DFT results

Q: What does r2SCAN give for rutile-type IrO$_{2}$?
A: The resistivity at 300 K (a) is 7.5 μΩ cm and the resistivity at 300 K (c) is 12 μΩ cm.
In experiments on it, the resistivity is 28 μΩ cm (rutile, single crystal, in the basal plane, 300 K, resistivity) and the resistivity is 49 μΩ cm (rutile, single crystal, along c, 300 K, resistivity).

Task: estimate the r2SCAN result for PdAuBi$_{2}$ (P$\bar{3}$m1, no. 164).
Answer: resistivity at 300 K (a) 14 μΩ cm and resistivity at 300 K (c) 25 μΩ cm

Task: estimate the r2SCAN result for LuRhAl (Pnma, no. 62).
Answer: resistivity at 300 K (a) 35 μΩ cm, resistivity at 300 K (b) 25 μΩ cm and resistivity at 300 K (c) 110 μΩ cm

Task: estimate the PBEsol+SOC result for La$_{2}$IrIn$_{8}$ (P4/mmm, no. 123).
Answer: resistivity at 300 K (a) 18 μΩ cm and resistivity at 300 K (c) 52 μΩ cm

Task: estimate the r2SCAN result for RuSn2 (I4/mcm).
Answer: resistivity at 300 K (a) 16 μΩ cm and resistivity at 300 K (c) 31 μΩ cm

Task: estimate the PBEsol+SOC result for SnTa3S6 (P63/mcm).
Answer: resistivity at 300 K (a) 38 μΩ cm and resistivity at 300 K (c) 840 μΩ cm

Q: What does r2SCAN give for Ni$_{2}$In$_{3}$ (P$\bar{3}$m1, no. 164)?
A: The resistivity at 300 K (a) is 6.4 μΩ cm and the resistivity at 300 K (c) is 9.5 μΩ cm.

Task: estimate the PBEsol result for ScCrRh$_{4}$Al$_{2}$ (P4/mmm, no. 123).
Answer: resistivity at 300 K (a) 64 μΩ cm, resistivity at 300 K (b) 82 μΩ cm and resistivity at 300 K (c) 130 μΩ cm

Q: What does PBEsol+SOC give for NbIr (P4/mmm, no. 123)?
A: The resistivity at 300 K (a) is 17 μΩ cm and the resistivity at 300 K (c) is 16 μΩ cm.

Task: estimate the PBEsol+SOC result for YPdSn (P-62m).
Answer: resistivity at 300 K (a) 42 μΩ cm and resistivity at 300 K (c) 22 μΩ cm

Q: What does PBEsol+SOC give for BaIr$_{2}$GaAs (I4mm, no. 107)?
A: The resistivity at 300 K (a) is 39 μΩ cm and the resistivity at 300 K (c) is 18 μΩ cm.

Q: What does r2SCAN give for LaZn2 (Imma)?
A: The resistivity at 300 K (a) is 80 μΩ cm, the resistivity at 300 K (b) is 85 μΩ cm and the resistivity at 300 K (c) is 83 μΩ cm.